LaNi4Ir (Cmmm); DFT (r2SCAN); cell volume per atom: 14.7 Å³/atom
ZnSb2O4 (P42/mbc); DFT (r2SCAN); cell volume per atom: 15.6 Å³/atom [measured: volume = 15.28 Å³/atom (diffraction)]
Sr3Ga4Al2 (C2/m); DFT (r2SCAN); cell volume per atom: 24.9 Å³/atom
Cs2Bi2ZnSe5 (cesium bismuth zinc selenide) (Pnma); r²SCAN+rVV10; cell volume per atom: 32.6 Å³/atom [measured: volume = 32.58 Å³/atom (153 K, diffraction)]
BaCuZn2 intermetallic (Cmcm), +3% biaxial strain in the (100) plane; PET-OMat-S (machine-learned potential); cell volume per atom: 24.1 Å³/atom
PtPdSn4 (P4/mmm); SOGGA; cell volume per atom: 22.1 Å³/atom
SrInBi4 intermetallic (Cmcm); r²SCAN+rVV10; cell volume per atom: 33.0 Å³/atom
VPd5Zn4 (P4/mmm); DFT (r2SCAN); cell volume per atom: 14.1 Å³/atom
sigma-phase CoV2; DFT (r2SCAN); cell volume per atom: 12.1 Å³/atom
MgZn3Se2Te2 (P3m1), at 8 GPa; hybrid DFT (HSE06); cell volume per atom: 23.9 Å³/atom
Ni9AuBi2 (P4/mmm); DFT (r2SCAN); cell volume per atom: 13.2 Å³/atom
KFeS3 (potassium iron sulfide) (R-3m); DFT-PBEsol; cell volume per atom: 20.8 Å³/atom